Ga0.5In0.5N [P6_3mc], random solid solution by HSE06 => calculated band gap E_g 1.65 eV; vs measured: In0.5Ga0.5N (alloy, wurtzite, P63mc): band gap = 1.75 eV (film, 295 K, optical absorption)
C14H8CuF4N4O4 [P-1] by HSE06 => calculated band gap E_g 3.73 eV
GeSb2Se4, two-dimensional (2D) nanosheet, parallel-stacked bilayer, Se on top of Ge by HSE06 => calculated band gap E_g 0.00 eV
NaLi2AgI4 [I-42m] by HSEsol => calculated band gap E_g 4.10 eV
Bi4O7 [P-1] by HSE06 => calculated band gap E_g 2.39 eV; vs measured: band gap = 1.89 eV (optical gap quoted from earlier work)
Fr2FeSe2 [Ibam] by HSE06 => calculated band gap E_g 2.33 eV
TbCuS2 [P2_1/c] by r2SCAN+rVV10 (remark: 4f levels left out) => calculated band gap E_g 1.47 eV
Pr2AlNiO6 [R-3] by PBEsol => calculated band gap E_g 0.00 eV
Ba3Ga2Ge2 [Immm] by HSE06 => calculated band gap E_g 0.00 eV
C15H18N2O2 [P1] by HSE06 => calculated band gap E_g 3.60 eV
HfIn3 [I4/mmm] by PBEsol => calculated band gap E_g 0.00 eV
BaCa2MgCl8 [P2/m] by HSE06 => calculated band gap E_g 6.32 eV
Ga0.508In0.492P [F-43m], random solid solution by HSE06 => calculated band gap E_g 1.98 eV; vs measured: In0.492Ga0.508P (alloy): band gap = 1.81 eV (film, 298 K, direct, partially ordered, uncorrected PL peak energy, photoluminescence peak)
Cu3Au-type TiIr3, P = 2 GPa by HSE06 => calculated band gap E_g 0.00 eV
Ag2HgSiSe4 [I-42m] by DD-RSH-CAM with spin-orbit coupling => calculated band gap E_g 1.13 eV
8H-carborundum, under +3.6% shear between [11-20] and [1-100] by CAM-B3LYP => calculated band gap E_g 5.59 eV; vs measured: unstrained SiC (8-layer polytype, P63mc): band gap = 2.8 eV (optical)